Simulation summary

Task: estimate the r²SCAN result for SrMg5In6 (Cmmm).
Answer: formation energy from the elements -0.19 eV/atom

Task: estimate the r²SCAN+rVV10 result for the (021) orthorhombic perovskite RhTmO3 surface.
Answer: γ_surf 2.33 J m⁻²

Q: What does r²SCAN + spin-orbit coupling give for NiCo3Ti2 (R-3m, No. 166)?
A: The μ_orb of Co (spins ∥ c) is 0.057 μ_B, the μ_orb of Ni (spins ∥ c) is 0.005 μ_B, the local orbital moment on Co for spin quantisation along the a axis is 0.066 μ_B and the local orbital moment on Ni for spin quantisation along the a axis is -0.004 μ_B.

Task: estimate the r²SCAN and r²SCAN+rVV10 result for MgCdTe2 (Cm).
Answer: static dielectric constant ε_0 8.6

Task: estimate the r²SCAN+rVV10 with HSE06 band edges result for Ama2 Sr2SnS4(100) on R-3m CaCN2(01-12).
Answer: valence band step from CaCN2 to Sr2SnS4 -0.54 eV and conduction band step from CaCN2 to Sr2SnS4 -1.81 eV

Q: What does r²SCAN+rVV10 give for InBaK2As2 (Pmc2_1, No. 26)?
A: The plasma energy is 1.80 eV, the root mean square (RMS) electron velocity on the Fermi surface is 4.24 ×10⁵ m/s, the ρλ is 67.2 ×10⁻¹⁶ Ω m², the minimum plasma frequency is 0.45 eV, the ω_p,max is 2.63 eV and the product of resistivity and electron mean free path along the most favourable axis is 32.6 ×10⁻¹⁶ Ω m².

Task: estimate the r²SCAN and HSE06 result for SnAgTeO6 (C2/c, No. 15).
Answer: highest polar LO phonon frequency 709 cm⁻¹

Q: What does r²SCAN+U+rVV10 give for CrFeO2F2 (Pmm2, No. 25)?
A: The Fe 3d orbital occupancy per atom is 5.6, the centroid of the occupied Fe 3d PDOS (E_VBM = 0) is -6.26 eV, the Cr 3d orbital occupancy per atom is 4.0, the centroid of the occupied Cr 3d PDOS (E_VBM = 0) is -2.12 eV, the O 2p orbital occupancy per atom is 5.1 and the centroid of the occupied O 2p PDOS (E_VBM = 0) is -3.33 eV.

Task: estimate the r²SCAN+rVV10 result for Ga29Ge13Se58 glass (at.%) (remark: a learned potential made the glass).
Answer: harmonic specific heat at 500 K 0.324 J g⁻¹ K⁻¹ and harmonic specific heat at 600 K 0.326 J g⁻¹ K⁻¹

Experimentally, AlAs (F-43m) has a volume of 22.67 Å³/atom (diffraction).
Task: estimate the r²SCAN result for NiAs-type AlAs (P6_3/mmc, No. 194).
Answer: volume 18.1 Å³ per atom

Task: estimate the optB88-vdW result for Ag5Sn (R32).
Answer: D(E) averaged from about 0.2 eV below to about 0.2 eV above E_F 0.278 states/eV per atom

Task: estimate the r²SCAN result for LaSi3 (P6_3/mmc, No. 194).
Answer: reflectivity for light of wavelength 450 nm 59 %, reflectivity for light of wavelength 550 nm 64 %, reflectivity for light of wavelength 633 nm 63 % and reflectivity for light of wavelength 650 nm 62 %

Q: What does r²SCAN give for Ti2Y2O7 (C2/m, No. 12)?
A: The Y phonon band center is 191 cm⁻¹, the Ti phonon band center is 365 cm⁻¹ and the O phonon band center is 413 cm⁻¹.

Task: estimate the r²SCAN+rVV10 with HSE06 band edges result for Fm-3m ThGe(100) on Cc Ga2S3(010) (remark: this method failed a lab check: a barrier's change between two metals on one substrate).
Answer: E_c − E_F at the interface 1.16 eV and E_F − E_v at the interface 1.82 eV

Task: estimate the r²SCAN+U result for CuTb2Ge4O12 (P-1, No. 2) (remark: 4f levels left out).
Answer: calculated smallest direct band-gap energy E_g,dir 2.89 eV

Task: estimate the r²SCAN+rVV10 result for Bi6Ca5Sr (P2/m, No. 10).
Answer: Fermi-level DOS projected onto Sr 4d orbitals (per eV per Sr atom) 0.17, Fermi-level DOS projected onto Ca 3d orbitals (per eV per Ca atom) 0.13, Fermi-level DOS projected onto Bi 6s orbitals (per eV per Bi atom) 0.010 and Fermi-level DOS projected onto Bi 6p orbitals (per eV per Bi atom) 0.36